First-principles data

Calculations on bytízite (Cu₃SbSe₃) with r²SCAN+D3 yield a lattice parameter along the a axis of 7.961 Å, a unit-cell edge length b of 10.552 Å and a lattice parameter c of 6.731 Å. Measurements on it find a = 7.981, b = 10.604, c = 6.834 Å (powder, X-ray diffraction, on the paper's own axes). Calculations on Ti3TaNb2W3Al3 (Imm2) (-1% biaxial strain in the (001) plane) with DFT (r2SCAN) yield a lattice parameter along the a axis of 4.481 Å, a unit-cell edge length b of 13.44 Å, a lattice parameter c of 6.497 Å, a ρ of 9.703 g/cm^3, a mean nearest-neighbor separation of 2.763 Å and a shortest Ta–X distance (X in the first shell) of 2.764 Å. With DFT (r2SCAN), we obtain for cubic TaNiGa intermetallic (F4̄3m, cubic) a lattice parameter along the a axis of 5.699 Å, a ρ of 11.10 g/cm^3, a mean nearest-neighbor separation of 2.468 Å and a shortest Ni nearest-neighbor distance of 2.468 Å. With DFT-PBEsol, we obtain for monoclinic ordered InSe₀.₅S₀.₅ (P2/m, monoclinic) a lattice parameter along the a axis of 4.410 Å, a unit-cell edge length b of 4.028 Å, a lattice parameter c of 10.87 Å, a ρ of 5.859 g/cm^3, a mean nearest-neighbor separation of 2.566 Å and a β (conventional cell) of 90.68 °. With DFT (r2SCAN), we obtain for Pb3SnSe4 (P-1) a lattice parameter along the a axis of 4.341 Å, a unit-cell edge length b of 7.519 Å and a lattice parameter c of 7.522 Å. Calculations on rock-salt SmTe (Fm3̄m, cubic) (4f electrons treated as valence) with PBE0 yield a lattice parameter along the a axis of 6.645 Å. In experiments on it, a = 6.594 Å (cubic). With DFT-PBEsol, we obtain for K substituting for Sr in Sr2Ag3AlSn4 (C222) (1 in 6) a lattice parameter along the a axis of 6.330 Å, a unit-cell edge length b of 6.353 Å, a lattice parameter c of 12.23 Å, an avg. dopant–NN distance (16 neighbors) of 3.628 Å and an atomic volume change ΔΩ/Ω0 of 0.350 %. Calculations on a Ta substitutional on Ti in cubic ZrTiMoCu intermetallic (F4̄3m, cubic) (substituted fraction x = 1/8) with DFT (r2SCAN) yield a lattice parameter along the a axis of 6.413 Å, an avg. dopant–NN distance (8 neighbors) of 2.775 Å and an atomic volume change ΔΩ/Ω0 of 0.397 %. Calculations on cubic lithium barium tantalum oxide LiBa₄Ta₃O₁₂ (Im3̄m, cubic) with hybrid DFT (HSE06) yield a lattice parameter along the a axis of 8.205 Å, a ρ of 7.763 g/cm^3 and a mean nearest-neighbor separation of 2.162 Å. Calculations on Zn2In2GaGe (P1) (+0.8% biaxial strain in the (001) plane) with DFT (r2SCAN) yield a lattice parameter along the a axis of 4.095 Å, a unit-cell edge length b of 5.318 Å, a lattice parameter c of 6.273 Å, a ρ of 6.920 g/cm^3, a mean nearest-neighbor separation of 2.691 Å and a shortest Ga–X distance (X in the first shell) of 2.674 Å. With DFT (r2SCAN), we obtain for tetragonal cobalt boride Co₂B (I4/mcm, tetragonal) a lattice parameter along the a axis of 4.923 Å, a lattice parameter c of 4.258 Å, a ρ of 8.284 g/cm^3 and a mean nearest-neighbor separation of 2.117 Å. When it is measured, a = 5.006 Å (295 K, powder XRD) and the density is 8.05 g/cm³ (tetragonal). With DFT-PBEsol, we obtain for a Nb substitutional on Ce in ceria (CeO₂) (substituted fraction x = 1/8) a lattice parameter along the a axis of 5.395 Å, an avg. dopant–NN distance (8 neighbors) of 2.227 Å and an atomic volume change ΔΩ/Ω0 of -0.158 %.